Simulation summary

At the r2SCAN+U+rVV10 level, TiOBr [Pmmn] shows a phonon contribution to the entropy (T = 50 K) of 9.0 J/(mol K), a phonon contribution to the entropy (T = 100 K) of 25.5 J/(mol K), a phonon contribution to the entropy (T = 200 K) of 56.1 J/(mol K), a phonon contribution to the entropy (T = 298 K) of 79.5 J/(mol K), a phonon contribution to the entropy (T = 600 K) of 127.2 J/(mol K) and a phonon contribution to the entropy (T = 1000 K) of 164.4 J/(mol K).
According to DFT-r2SCAN, YPt$_{2}$In [P6$_{3}$/mmc] has a phonon contribution to the entropy (T = 50 K) of 26.4 J/(mol K), a phonon contribution to the entropy (T = 100 K) of 71.2 J/(mol K), a phonon contribution to the entropy (T = 200 K) of 132.4 J/(mol K), a phonon contribution to the entropy (T = 298 K) of 170.4 J/(mol K), a phonon contribution to the entropy (T = 600 K) of 239.2 J/(mol K) and a phonon contribution to the entropy (T = 1000 K) of 290.0 J/(mol K).
According to r2SCAN+rVV10, Cr$_{3}$Te$_{4}$ [C2/m] has a phonon contribution to the entropy (T = 50 K) of 34.3 J/(mol K), a phonon contribution to the entropy (T = 100 K) of 100.8 J/(mol K), a phonon contribution to the entropy (T = 200 K) of 201.6 J/(mol K), a phonon contribution to the entropy (T = 298 K) of 266.7 J/(mol K), a phonon contribution to the entropy (T = 600 K) of 386.4 J/(mol K) and a phonon contribution to the entropy (T = 1000 K) of 474.6 J/(mol K). Measurements on Cr0.4286Te0.5714 (alloy, C2/m) find a standard entropy of 41.87 J/(mol K) (298.15 K, heat capacity measured from 5 to 350 K).
At the r2SCAN+U level, CoB$_{4}$O$_{7}$ [Cmcm] shows a phonon contribution to the entropy (T = 50 K) of 2 J/(mol K), a phonon contribution to the entropy (T = 100 K) of 14 J/(mol K), a phonon contribution to the entropy (T = 200 K) of 56 J/(mol K), a phonon contribution to the entropy (T = 298 K) of 106 J/(mol K), a phonon contribution to the entropy (T = 600 K) of 242 J/(mol K) and a phonon contribution to the entropy (T = 1000 K) of 376 J/(mol K).
At the DFT-r2SCAN level, orthorhombic FeTe$_{2}$ shows a phonon contribution to the entropy (T = 50 K) of 7.2 J/(mol K), a phonon contribution to the entropy (T = 100 K) of 28.8 J/(mol K), a phonon contribution to the entropy (T = 200 K) of 67.8 J/(mol K), a phonon contribution to the entropy (T = 298 K) of 94.8 J/(mol K), a phonon contribution to the entropy (T = 600 K) of 145.5 J/(mol K) and a phonon contribution to the entropy (T = 1000 K) of 183.3 J/(mol K). As measured, it has a standard entropy of 23.94 cal/(mol K) (ε, 298 K).
At the r2SCAN+rVV10 level, AlSiS [R-3m] shows a phonon contribution to the entropy (T = 50 K) of 3.9 J/(mol K), a phonon contribution to the entropy (T = 100 K) of 16.2 J/(mol K), a phonon contribution to the entropy (T = 200 K) of 43.2 J/(mol K), a phonon contribution to the entropy (T = 298 K) of 66.0 J/(mol K), a phonon contribution to the entropy (T = 600 K) of 113.1 J/(mol K) and a phonon contribution to the entropy (T = 1000 K) of 150.0 J/(mol K).
At the DFT-r2SCAN level, AgNO$_{3}$ [R3c] shows a phonon contribution to the entropy (T = 50 K) of 25.5 J/(mol K), a phonon contribution to the entropy (T = 100 K) of 57.0 J/(mol K), a phonon contribution to the entropy (T = 200 K) of 102.0 J/(mol K), a phonon contribution to the entropy (T = 298 K) of 133.5 J/(mol K), a phonon contribution to the entropy (T = 600 K) of 200.0 J/(mol K) and a phonon contribution to the entropy (T = 1000 K) of 257.0 J/(mol K). In experiments on AgNO3 (Pbca), the standard entropy is 140.9 J/(mol K) (298.15 K, evaluated compilation).
At the r2SCAN+rVV10 level, Tl$_{2}$TeS$_{3}$ [Pnma] shows a phonon contribution to the entropy (T = 50 K) of 64.2 J/(mol K), a phonon contribution to the entropy (T = 100 K) of 129.6 J/(mol K), a phonon contribution to the entropy (T = 200 K) of 216.0 J/(mol K), a phonon contribution to the entropy (T = 298 K) of 271.8 J/(mol K), a phonon contribution to the entropy (T = 600 K) of 373.8 J/(mol K) and a phonon contribution to the entropy (T = 1000 K) of 449.4 J/(mol K).